First-principles data

| crystal | symmetry | system | theory | remark | result | experiment |
|---|---|---|---|---|---|---|
| Zr₂O₉As₂ | #64 | - | r²SCAN | - | ΔE_hull 8 meV per atom; cohesive energy Ec 5.74 eV atom⁻¹; crystal density 4.22 g/cc | - |
| InGe₂Bi | #122 | - | r2SCAN+rVV10 | - | smallest zone-centre mode Grüneisen parameter γi (ω > 50 cm⁻¹) -0.58; mode Grüneisen parameter of the highest-frequency zone-center phonon 1.53; pressure coefficient of the highest-frequency Raman mode 6.94 cm⁻¹ per GPa; pressure coefficient of the highest zone-center phonon frequency 6.94 cm⁻¹ per GPa; ω_max(Γ) without LO-TO splitting 221 cm⁻¹; hydrostatic bulk modulus 49 GPa | - |
| Zn₁₆AgY₂ | #160 | - | r²SCAN | - | volume 15.6 Å3/atom | - |
| Ta₂ScC₃ | #71 | - | r²SCAN | - | density of states at the Fermi level 0.23 per eV per atom | - |
| C35H24N2O14Rh2 | P-1 | - | r2SCAN+rVV10 | - | nitrogen electric field gradient (Vzz) -7.55 ×10²¹ V/m²; ηQ(N) 0.36; N quadrupolar coupling magnitude 3.73 MHz; maximum nitrogen nuclear quadrupole resonance (NQR) frequency 3.14 MHz; rhodium electric field gradient (Vzz) -16.1 ×10²¹ V/m²; ηQ(Rh) 0.27 | - |
| NbMnSr₂O₆ | #12 | - | r2SCAN + spin-orbit coupling | - | manganese orbital moment m_orb for the [0.57 0 1] spin direction -0.026 μB; m_orb(Mn) for M ∥ b -0.005 μB | - |
| ordered Na₀.₅K₀.₅In₀.₅Ga₀.₅F₃ | #216 | - | optB88-vdW | doubtful: the cell and its end members may not have kept one structure | mixing energy relative to NaIn₂GaF₆ and NaK₂GaF₆ in the Fm3̄m structure 1.090 meV per atom | - |
| Ni₂LiP₃O₁₀ | #11 | - | HSE06 | - | largest absolute integrated magnetization in any Ni atomic sphere 1.75 μB | - |
| FrH₂ | #12 | - | r2SCAN+rVV10 | - | shortest H–H bond length 0.76 Å; nearest-neighbour Fr–H distance 3.10 Å | - |
| Zn₂GeSe₄ (1 0 1) | #82 | - | r²SCAN | may be polar | E_surf 0.62 J/m² | - |
| Cs2K3AuO2Te | P-4m2 | - | PBEsol | - | Voigt–Reuss–Hill shear modulus 8.67 GPa; Young's modulus (Voigt–Reuss–Hill average) 22.98 GPa; second-order elastic constant C11 38.58 GPa; second-order elastic constant C12 8.72 GPa; second-order elastic constant C13 13.15 GPa | - |
| ordered BeSn₀.₅Si₀.₅P₂ | #82 | - | r²SCAN | signs depend on the cell's orientation | 63 component of the linear electro-optic tensor r -1.23 pm/V; 41 component of the linear electro-optic tensor r -0.93 pm/V; 51 component of the linear electro-optic tensor r 0.22 pm/V; 13 component of the linear electro-optic tensor r 0.12 pm/V | - |
| Ni2PdGa2 | P4/mbm | - | r²SCAN | - | stiffness coefficient c11 218 GPa; stiffness coefficient c12 152 GPa; stiffness coefficient c13 130 GPa; stiffness coefficient c33 255 GPa; stiffness coefficient c44 62.3 GPa; stiffness coefficient c66 55.2 GPa | - |
| InIr₂Nb₂Sb (1 1 0) | #122 | InIr2Nb2Sb termination above InIr2Nb2Sb | r²SCAN | - | E_surf 2.11 J/m² | - |
| Mn₂NdSi₂ | #139 | 2p3/2 core orbital of manganese | HSE06 | - | core-level binding energy referenced to the Fermi level 637.70 eV | - |
| CoCrH | #51 | - | r²SCAN | - | mean Bader effective charge QB of Cr 0.81 e; mean Bader effective charge QB of Co -0.32 e; mean Bader effective charge QB of H -0.48 e | - |
| HgSO₄ | #31 | - | SCAN | - | volume 12.8 Å3/atom | volume 12.59 Å³/atom (diffraction) |
| CrCaO₄ | #63 | - | HSE06 | - | computed direct band gap 4.18 eV; computed Eg^SOC 4.18 eV | - |
| Lu2WO6 | P2/c | - | HSE06 | - | optical dielectric constant 4.34; refractive index n 2.08; birefringence 0.089; sub-gap reflectivity R 0.124; electronic polarizability 13.5 Å³ per formula unit | - |
| Sc₂S₃ | #70 | scandium diffusing interstitially, ion charge: 3, path: the easiest | r2SCAN on a learned potential's paths | - | migration energy 2.05 eV | - |
| Sr₃BaSb₂O | #107 | CB electrons | r2SCAN + spin-orbit coupling | The undoped crystal's own electrons and holes change the coefficient by 10 μV/K or more up to 10¹⁸ per cm³ at 900 K, and the second set's often at heavier doping and lower temperature too. Those values hang on the gap, and on giving electrons and holes the same relaxation time. r2SCAN usually makes a gap too narrow. HSE06 gives these bands a gap of 1.13 eV | S (600 K, doping 1e+18 cm⁻³) -433 μV K⁻¹; S (600 K, doping 1e+19 cm⁻³) -241 μV K⁻¹; S (600 K, doping 1e+20 cm⁻³) -90 μV K⁻¹ | - |
| Mg2IrAg | Fm-3m | - | r²SCAN | - | bare intraband plasma frequency ħω_p 6.41 eV; lowest plasmon energy 11.31 eV; plasmonic figure of merit −ε′/ε″ at 633 nm 0.88; absorptance averaged over the solar spectrum in the opaque limit 28 %; VLT (10 nm film) 33 %; average imaginary part of the interband relative permittivity (800–2500 nm) 35 | - |
| Y₂La₂BaO₇ | #136 | - | HSE06 | - | volume 16.4 Å3/atom | - |
| GaAs | #36 | - | PET-OMAD-S (machine-learned potential) | - | K0 65 GPa | GaAs (zincblende, F-43m): bulk modulus 74.8 GPa |
| HgK₄As₂ | #166 | at 300 K | r2SCAN+rVV10 | - | median MFP of heat-carrying phonons 21 nm; median group speed of heat-conducting phonon modes 1.6 km s⁻¹; κ-weighted median phonon relaxation time 12 ps | - |
| ordered LaIr₂Sb₁.₅As₀.₅ | #115 | - | r²SCAN | - | nearest-neighbour Ir–As distance 2.54 Å; nearest-neighbour Ir–Sb distance 2.54 Å; nearest-neighbour La–Sb distance 3.40 Å | - |
| MgCo2Ge2 | I4/mmm | - | r²SCAN | - | width of the hyperbolic frequency range 0.00 eV; average imaginary part of the interband relative permittivity (800–2500 nm) 27 | - |
| Ti3Pd5 | P4/mmm | at 10 GPa | HSE12s+SOC | - | volume 14.5 Å3/atom | - |
| AlCuZr₂ | #123 | - | SevenNet-l3i5 (machine-learned potential) | without LO-TO splitting | highest Γ-point phonon frequency 300 cm⁻¹ | - |
| C₈H₁₀CdCl₂N₄ | #7 | - | r2SCAN+rVV10 | - | volume 11.2 Å3/atom | - |
| Pt6SnTe2 | I4mm | - | r²SCAN | - | density of states at the Fermi level 0.32 per eV per atom | - |
| CdBeRb₂As₂ | #115 | - | PBEsol | - | hole effective mass mh* harmonically averaged over directions 0.372 m_0 | - |